Computed values

GW (G0W0@HSE06) gives silicon diselenide (SiSe$_{2}$) (Ibam) (at a pressure of 2 GPa) a computed E$_{g}$^dir of 3.578 eV.

DFT-HSE06 gives Mg3V2O8 (Cmce) (+1% biaxial strain in the (001) plane) a computed E$_{g}$^dir of 5.079 eV, an E$_{strained}$ − E$_{unstrained}$ of 1.494 meV/atom and a mean in-plane normal stress in the tension-positive convention of 2.136 GPa. Experimentally, unstrained Mg3V2O8 (Cmce) has an optical gap of 3.85 eV (fundamental absorption boundary, optical absorption).

WC gives PZO (PbZrO$_{3}$) (R-3) (+1.5% [0001] uniaxial strain) a computed E$_{g}$^dir of 3.533 eV.

vdW-DF2 predicts that Cl$_{6}$PRb (C2/m) (remark: doubtful: it relaxed to a cell whose proportions differ from the given one's by over 8%) has a computed E$_{g}$^dir of 1.128 eV.

DFT-HSE06 predicts that Hg3ZnSe2Te2 (Amm2) has a computed E$_{g}$^dir of 0.205 eV.

evGW@r²SCAN gives ordered Mg$_{0.5}$Hg$_{0.5}$Se (C2/m) a computed E$_{g}$^dir of 2.730 eV.

evGW0@r²SCAN predicts that α-vanadium(V) oxide (+3% [010] uniaxial strain) has a computed E$_{g}$^dir of 4.360 eV. In the lab, unstrained V2O5 (Pmmn) shows a smallest direct gap of 2.3 eV (powder, diffuse reflectance).

M06-HF predicts that trifluorophosphine (PF$_{3}$) (Ama2) (at a pressure of 8 GPa) has a computed E$_{g}$^dir of 14.02 eV.

DD-r²SCANH predicts that ordered MgSiP$_{1.5}$As$_{0.5}$ (C2) has a computed E$_{g}$^dir of 2.160 eV.

HSE12 predicts that MgHg2S3 (Cmc21) has a computed E$_{g}$^dir of 2.042 eV.

DFT-HSE06 predicts that As$_{5}$BGa$_{2}$In$_{2}$ (Cm) has a computed E$_{g}$^dir of 0.914 eV.

GW (G0W0@r²SCAN) gives NaScTe$_{2}$ (P-42$_{1}$m) a computed E$_{g}$^dir of 1.755 eV.

DFT-HSE06 predicts that Ag$_{2}$CdS$_{3}$SeSi (Cm) has a computed E$_{g}$^dir of 2.003 eV.

DFT-HSE06 predicts that the (010) surface of ScBi3O6 (P21/c) (9.2 Å film) has a computed E$_{g}$^dir of 3.320 eV.

GW (G0W0@r²SCAN) predicts that ordered Hf$_{0.5}$Ti$_{0.5}$SnC$_{2}$ (P3m1) (-3% biaxial (11-20) strain at constant perpendicular cell length) has a computed E$_{g}$^dir of 1.816 eV.

B1WC gives ordered PbS$_{0.8}$Se$_{0.2}$ (C2/m) a computed E$_{g}$^dir of 0.920 eV.

HSE06+D3 gives CdI2-type silicon disulfide (+1.5% equibiaxial strain in (0001)) a computed E$_{g}$^dir of 2.866 eV, an E$_{strained}$ − E$_{unstrained}$ of 6.328 meV/atom and a mean in-plane normal stress in the tension-positive convention of 3.612 GPa.

HISS predicts that a sheet of ilmenite-type SnTiO3 (R-3) (1 layer) has a computed E$_{g}$^dir of 4.113 eV.

DFT-r2SCAN predicts that CaH2 (P42/mnm) has a computed E$_{g}$^dir of 3.299 eV.

DFT-HSE06 gives β-lutetium pyrosilicate a computed E$_{g}$^dir of 6.507 eV. Measurements on it find an optical gap of 7.15 eV (10 K, exciton peak in synchrotron VUV luminescence excitation).

DD-PBE0+SOC predicts that ordered BeCd$_{0.5}$Zn$_{1.5}$Te$_{3}$ (P3m1) (+3% [1-100]/[11-20] shear strain) has a computed E$_{g}$^dir of 1.801 eV.

DD-RSH-CAM predicts that LiMg2AlSe4 (I-4) has a computed E$_{g}$^dir of 4.407 eV.

GLLB-SC gives PtS$_{4}$Zr (P2/m) (+2% equibiaxial strain in (100)) a computed E$_{g}$^dir of 1.474 eV.

DFT-HSE06 gives ordered Ga$_{0.5}$Sc$_{0.5}$BN$_{2}$ (I-4m2) a computed E$_{g}$^dir of 2.108 eV.